First-principles data

Tl2AcCa [Fm-3m] was studied in isotropic Eliashberg theory in PBEsol, where its superconducting temperature by isotropic Eliashberg theory equals 2.2 K.
Within DFT (r2SCAN), tin dioxide [Cc] is found to have a formation energy of -1.42 eV/atom. Measurements on SnO2 (tetragonal, P42/mnm) find a formation enthalpy of -580.7 kJ/mol (298 K).
Within DFT (r2SCAN), Ni12Fe5La2 [P6_3/mmc] is found to have a density of 8.32 g/cm³, an energy above competing phases of 48 meV/atom, a cohesive energy of 4.71 eV/atom and a states at Fermi level of 0.72 per eV per atom.
ZnLiBO3 [Cc] was studied in hybrid DFT (HSE06), where its volume equals 10.3 Å³/atom.
IrRh4Sc [C2/m] was studied in r2SCAN, for the best-conducting or the mean polarisation, where its energy of the lowest plasmon for the best-conducting or the mean polarisation equals 10.02 eV.
cristobalite-type boron arsenate (+1.5% (001) biaxial strain) was studied in DFT-PBEsol, where its transverse speed of sound in a polycrystal equals 3.400 km/s and its elastic Debye temperature equals 489.7 K.
Within PET-OMAD-S (machine-learned potential), the (010) surface of Ta5NbC3N3 [Amm2] (9.1 Å film) is found to have a surface energy of 3.41 J/m2.
cubic lanthanum oxyfluoride [F-43m] was studied in DFT (r2SCAN), where its volume equals 15.8 Å³/atom. Experimentally, LaOF (R-3m) has a volume of 15.96 Å³/atom (diffraction).